Computed values

1. trigonal Zn₂SiS₂ [P3m1]: r2SCAN calculated bandgap energy 0.6 eV
2. rhombohedral Ti₂VMo₂(0001) surface [R3̄m], slab thickness = 18.0 Å: r2SCAN calculated bandgap energy 0.0 eV
3. monoclinic K₂PoCl₈ [C2/m]: HSE06 calculated bandgap energy 4.1 eV
4. Sr2CaSnTe4 [P2/m]: HISS calculated bandgap energy 2.5 eV
5. monoclinic LaAsO₃ [P2₁/m]: HSE06 calculated bandgap energy 4.0 eV
6. orthorhombic PbMgMn₂F₈ [Cmmm]: HSE06 calculated bandgap energy 5.1 eV
7. monoclinic CaZn₂Se₃ [Cc]: r2SCAN calculated bandgap energy 2.3 eV
8. LaCeMn2Al6 [Fm-3m]: WC calculated bandgap energy 0.0 eV
9. cubic Ag₃SbO₄ [P4̄3n], -2% [110] uniaxial strain: HSE06 (remark: doubtful) calculated bandgap energy 0.7 eV
10. Na3CeTh2Te6 [C2/m]: HSE06 calculated bandgap energy 0.0 eV
11. monoclinic GeW₂O₆ [P2₁/c]: r2SCAN+rVV10 calculated bandgap energy 0.5 eV
12. trirutile-type MgBi₂O₆, biaxially strained by +2% in the (001) plane: HSE06 calculated bandgap energy 1.0 eV [experiment: unstrained MgBi2O6 (trirutile, P42/mnm): band gap 1.66 eV (powder, UV-Vis diffuse reflectance)]
13. ScAuAg [I4mm], -2% uniaxial strain along [110]: HSE06 calculated bandgap energy 0.0 eV
14. tetragonal Zr₈W [I4/mmm], biaxially strained by +0.5% in the (001) plane: HSE12 calculated bandgap energy 0.0 eV
15. triclinic Li₂PbSnCl₈ [P1̄]: HSE06 calculated bandgap energy 3.5 eV
16. Ce2MnO4 [Fd-3m]: HSE06 calculated bandgap energy 1.9 eV
17. trigonal Bi₄As₂Se₃ [P3̄m1]: HSE06 calculated bandgap energy 0.8 eV
18. trigonal InAl₄BSb₆ [P3m1]: PBEsol calculated bandgap energy 0.0 eV
19. monoclinic Bi₃AsS₃ [P2₁/m]: HSE06 calculated bandgap energy 0.7 eV
20. triclinic CuI₂Br₄ [P1]: HSE06 calculated bandgap energy 0.9 eV
21. tetragonal CuGa₂AsSe₂ [I4̄m2]: HSE06 calculated bandgap energy 0.9 eV
22. orthorhombic In₅P₃SO₂ [Pmm2]: PBE0-1/3 calculated bandgap energy 1.6 eV
23. orthorhombic FeNi₂Sn₃ [Cmmm]: r2SCAN calculated bandgap energy 0.0 eV
24. orthorhombic Y₃GaSe₆ [Cmc2₁]: HSE06 calculated bandgap energy 2.4 eV